YAuGa (Pnma) was studied in DFT (PBE), where its net magnetic moment equals 0.00 μB/atom.

In the lab, PtAs2 (Pa-3) shows a Debye temperature of 325 K (approximate). Within DFT-LDA, PtAs2 (C2/c) is found to have an elastic Debye temperature of 291.6 K.

LiLaS2 (R-3m) was studied in r2SCAN+rVV10, where its computed least direct gap equals 3.07 eV.

Ta4W4Os (C2/m, No. 12) was studied in DFT (PBE), where its density equals 18.17 g/cm³, its energy above competing phases equals -8 meV/atom, its cohesive energy equals 8.48 eV/atom and its states at Fermi level equals 0.33 per eV per atom.

Within AM05, ScAuGe (P63mc, No. 186) ((0001) biaxial strain, ε∥ = -4.5%, ε⊥ = 0) (remark: doubtful) is found to have a density of states within about 0.2 eV of the Fermi level of 0.190 states/eV per atom.

Within LAK, NiCo3Si8 (R-3m, No. 166) (under 4 GPa pressure) is found to have a density of states within about 0.4 eV of the Fermi level of 0.248 states/eV per atom.

LiSrBi2Br (I4/mmm, No. 139) was studied in r2SCAN+rVV10, from the optical spectrum, where its plasma energy of the free electrons equals 6.21 eV.

When PbSe (Fm-3m) is measured, the cohesive energy is 523 kJ/mol (heats of formation). When PbSe (cubic, Fm-3m) is measured, the density is 8.15 g/cm³. PbSe (I41/a, No. 88) was studied in r2SCAN+rVV10, where its density equals 8.13 g/cm³, its energy above competing phases equals 102 meV/atom and its cohesive energy equals 3.47 eV/atom.

CsAu3Tl2P2 (R-3m, No. 166) was studied in r2SCAN+rVV10, where its density equals 9.43 g/cm³ and its cohesive energy equals 3.23 eV/atom.

Within r2SCAN+rVV10, Cs2Ge2S5 (C2/c, No. 15) is found to have a computed Kane energy of the transition across the least direct gap of 0.00 eV.

Within DFT-LDA, the (100) surface of Ga2AlAs3 (I-4m2, No. 119) (film 6.1 angstroms in thickness) is found to have a surface ionization energy of 5.17 eV.

In experiments on NaI (Fm-3m) at ambient pressure, the band gap is 6.0 eV. Within DFT (PBE), NaI (Fm-3m) (at 1.5 GPa) is found to have a computed smallest direct gap of 4.005 eV.

As measured, KO3Cl (P21/m) has a refractive index of 1.409 (monoclinic, at 589 nm, lower of two listed indices). monoclinic KO3Cl (P21/m, No. 11) was studied in DFT (PBEsol), where its lowest optical phonon at the zone centre (negative if imaginary) equals 52.81 cm⁻¹, its mean electronic relative permittivity equals 2.314 and its long-wavelength refractive index (mean over directions) equals 1.521.

In experiments on KI (Fm-3m), the band gap is 6.1 eV. Within G0W0 with spin-orbit coupling, B2 KI is found to have a computed band gap of 5.69 eV.

Within DFT (PBE), TiReSi (P-62m) (+2% uniaxial strain along [0001]) is found to have a mean transverse strain of -0.480 %.

When MoC (hexagonal) is measured, the resistivity is 50 μΩ cm. WC-type MoC was studied in r2SCAN meta-GGA, where its phonon-limited resistivity at 300 K equals 8.5 μΩ cm.

Within r2SCAN meta-GGA, perovskite CsCdF3 ((001) biaxial strain, ε∥ = +2%, ε⊥ = 0) (remark: doubtful) is found to have a hole mass (harmonic mean over directions) of 1.038 m_e.

KTlF4 (P21/m) was studied in r2SCAN meta-GGA, where its electronic permittivity by r2SCAN equals 2.84.

Experiment gives AlP (F-43m) a band gap of 2.45 eV (300 K, indirect absorption edge). zinc blende AlP (F-43m, No. 216) was studied in DFT-LDA, where its computed band gap equals 1.50 eV.

Experiment gives Ti (P63/mmc) a volume of 17.66 Å³/atom (diffraction). hexagonal close-packed Ti was studied in DFT (PBE), where its volume equals 17.5 Å³/atom.

TaTiMo2 (Fm-3m, No. 225) was studied in DFT (PBEsol), where its density of states within about 0.2 eV of the Fermi level equals 1.154 states/eV per atom, its mean Fermi velocity equals 5.026 10⁵ m/s, its Drude plasma energy (mean over directions) equals 7.908 eV and its resistivity times mean free path, ρλ (mean over directions) equals 4.978 10⁻¹⁶ Ω m².

Within DFT-LDA, Sr2ZrTiO6 (P4/mmm, No. 123) is found to have a computed smallest direct gap of 1.973 eV.

a solid solution of 50 mol% GaP in GaAs, Zn-doped at a level of 10^17.45 cm⁻³, grown under hydrogen (10^−1 bar, 550 °C, anion share 0.57) and thermally annealed at 550 °C was studied in r2SCAN (remark: an upper limit), where its log10 of the compensating charge per cm³ equals 12.

Within r2SCAN+rVV10, Li2HgSnTe4 (I-42m) is found to have a net magnetic moment of 0.00 μB/atom.